Q: What does GGA-PBEsol give for Cu2 Na1 (space group Fd-3m)?
A: The direction-averaged ωp is 5.815 eV, the bulk resistivity × MFP, directional mean is 12.32 10⁻¹⁶ Ω m², the ν_VRH is 0.274, the polycrystalline longitudinal sound velocity is 4.683 km s⁻¹, the isotropic aggregate VS is 2.612 km s⁻¹ and the θD^el is 351.0 K.

Q: What does GGA-PBEsol give for CaF2-type NiSi2 ((001) plane strained biaxially by -1%) (remark: doubtful: the differences between the cells may be largely numerical noise or rounding)?
A: The direction-averaged ωp is 5.607 eV, the Drude ħω_p (ab-plane component) is 5.535 eV, the c-axis unscreened plasma energy is 5.747 eV, the bulk resistivity × MFP, directional mean is 12.59 10⁻¹⁶ Ω m², the basal-plane resistivity scaling figure of merit (ρ0λ) is 12.90 10⁻¹⁶ Ω m² and the c-axis resistivity–mean free path product is 12.00 10⁻¹⁶ Ω m².
Experiment gives unstrained NiSi2 (Fm-3m) a plasma energy of 4.6 eV (Drude fit to optical constants). Experiment gives unstrained NiSi2 (Fm-3m) a plasma energy of 4.6 eV.